SnO₂ (Pmn2₁) by MACE-MPA-0+D3(BJ) (machine-learned potential) → atomic volume 11.5 A^3/atom [experiment: SnO2 (P42/mnm): volume = 11.92 Å³/atom (diffraction)]
I41md TaP(001) on Cmcm FeAl6(001) by r2SCAN+rVV10 → shortest nearest-neighbor distance across the interface 2.61 Å, contact potential difference V_CPD 0.0879 eV
ordered MgTe₀.₅Se₀.₅ (Cm) by r2SCAN+rVV10 → ΔHf -1.23 eV per atom
Eu₂ZnVO₂Se₂ (P3m1) by DFT-HSE06 → calculated electronic band gap 0.99 eV
cubic ZrO₂(111)/orthorhombic SrV₂O₆(001) heterojunction, fit 3 by r2SCAN+rVV10 with HSE06 band edges → VBO (ZrO₂ − SrV₂O₆) 0.688 eV, CBO (ZrO₂ − SrV₂O₆) 1.48 eV
rutile VO2 (P42/mnm), H substituting for O, 1 in 16 by DFT-PBEsol → DOS within ~0.4 eV of EF 0.505 states/eV per atom, spin polarization near EF 69.03 %, total spin moment per cell 8.976 μB, largest local magnetic moment (spin contribution) 1.031 μB
amorphous Ge₈Sb₉Te₈₃ by r2SCAN+rVV10 (remark: a learned potential made the glass) → phonon heat capacity Cv(500 K) in the harmonic approximation 0.202 J/g·K, phonon heat capacity Cv(600 K) in the harmonic approximation 0.202 J/g·K
CaNi2Ga2 (I4/mmm) by DFT-r2SCAN → electronic DOS at the Fermi energy 0.48 per eV per atom
YB₆ (Pm-3m), (111) face by DFT-r2SCAN → surface energy per unit area 1.42 J m-2
CuSi2P3 (Cc) by PBEsol, with the gap widened to HSE06's → optical dielectric constant ε∞ with the gap opened to match HSE06 12.3, static dielectric constant with the band gap corrected to the HSE06 value 13.8
NaAlSe2 (I4/mcm) by DFT-r2SCAN → energy above the convex hull 24 meV/atom, E_coh 3.64 eV per atom, calculated density 3.73 g/cm3
LiTlHgF6 (P-31c) by DFT-r2SCAN → average volume of lithium atoms by Bader partitioning 2.9 Å^3, average volume of thallium atoms by Bader partitioning 15.3 Å^3, average volume of mercury atoms by Bader partitioning 18.4 Å^3, average volume of fluorine atoms by Bader partitioning 14.7 Å^3
HfAs₈O₁₈ (C2/c), oxygen-site nitrogen (N_{O}), Wyckoff position 8f (0.05, 0.46, 0.15) by r2SCAN with HSE06 band edges → unpaired electron count at charge +1 0.00, unpaired electron count at charge 0 1, unpaired electron count at charge -1 0.00
PbBiMnO₆ (P-31c) by DFT-r2SCAN → first-neighbor distance r(Mn–O) 1.90 Å, first-neighbor distance r(Bi–O) 2.11 Å, first-neighbor distance r(Pb–O) 2.36 Å
hcp Dy, (10-11) face by DFT-r2SCAN → WF 3.14 eV [experiment: Dy (P63/mmc): work function = 3.1 eV]
BaCaAg (I4mm) by DFT-r2SCAN → EFG Vzz (Ba) -6.07 ×10²¹ V/m², electric field gradient asymmetry η at the barium nucleus 0.00, magnitude of the Ba quadrupole coupling constant 34.6 MHz, frequency of the uppermost Ba NQR line 17.3 MHz, EFG Vzz (Ca) 1.08 ×10²¹ V/m², electric field gradient asymmetry η at the calcium nucleus 0.00
In3Ga2P4Sb (Cm), +2.25% shear strain between [100] and [010] by DFT-HSE06 → lowest zone-center optical phonon frequency (negative if imaginary) 60.70 cm^-1
GdTaO₄ (P2₁/c) by DFT-r2SCAN → maximum local moment m_max 6.85 μB, μ0M 0.00 T, magnetic energy difference ΔE = E_other − EFM (lowest-energy other order) -1 meV per magnetic atom [experiment: GdTaO4 (C2/c): saturation moment per atom = 1.147 μB (powder, saturating magnetisation at 2 K and 9 T)]
Fr2TlScF6 (Fm-3m) by DFT-r2SCAN → Pugh's ductility index (B/G) 2.54, longitudinal sound velocity 3.01 km s⁻¹, sound velocity vT (shear mode) 1.53 km s⁻¹, average speed of sound 1.71 km s⁻¹, ΘD 185 K, theoretical minimum κL 0.44 W/(m·K)
CsHSO4 (P21/c), (010) surface, ending in H over half a plane of O, O and CsS, from the bulk band edges by DFT-r2SCAN → surface ionisation energy 6.51 eV
TiNb₆Se₁₃ (Pm) by r2SCAN+rVV10 → exfoliation energy normalised by in-plane area 6.8 meV Å⁻²
Cs₂NaVO₄ (P2₁/m), neutral cesium on the sodium site (Cs_{Na}), calculated in a cell of 32 atoms by DFT-HSE06 → calculated widest band gap in the vicinity of the Fermi level 5.550 eV, calculated HOMO-LUMO gap 5.550 eV
KPtPS₄ (I4/mcm) by DFT-HSE06 → calculated electronic band gap 2.79 eV
La₅Ga₂Te (I4/mcm) by DFT-r2SCAN → atomic volume 31.1 A^3/atom
Li8Ce7Ge10 (Cmmm) by DFT-r2SCAN → average volume of lithium atoms by Bader partitioning 3.5 Å^3, average volume of cerium atoms by Bader partitioning 23.3 Å^3, average volume of germanium atoms by Bader partitioning 32.7 Å^3
La₅Fe₂Bi (Fmmm) by DFT-r2SCAN → elastic stiffness constant C44 29.3 GPa, elastic stiffness constant C55 23.8 GPa, elastic stiffness constant C66 22.1 GPa
FrRb₂Ag₃P₂ (R-3m) by PET-MAD-S 1.6 (machine-learned potential) (remark: without LO-TO splitting) → maximum zone-center phonon frequency (no LO-TO splitting) 303 cm^-1
VPd₁₅B₈ (Cm), isolated V impurity by DFT (LDA) → dopant solution energy 0.81 eV, enthalpy of solution of the dopant at saturation 2.98 eV, ΔV per solute atom -0.5 Å^3, solute-vacancy binding energy 0.28 eV
Pb₃Sc gate on a-Al₂O₃ by DFT-r2SCAN (remark: a learned potential made the glass) → workfunction of the detached gate metal 3.596 eV, work per unit area to separate the interface without relaxation 0.903 J m-2
Au₆Sn₂Bi₃Sb (Amm2), under uniaxial strain of -0.8% in the [001] direction by DFT-HSE06 → calculated electronic band gap 0.00 eV
La₄N₂TeSe₂ (C2/m) by DFT-HSE06 → calculated electronic band gap 1.61 eV
Mn3PtO8 (R-3m) by r2SCAN + SOC → spin part of the magnetisation 0.81 T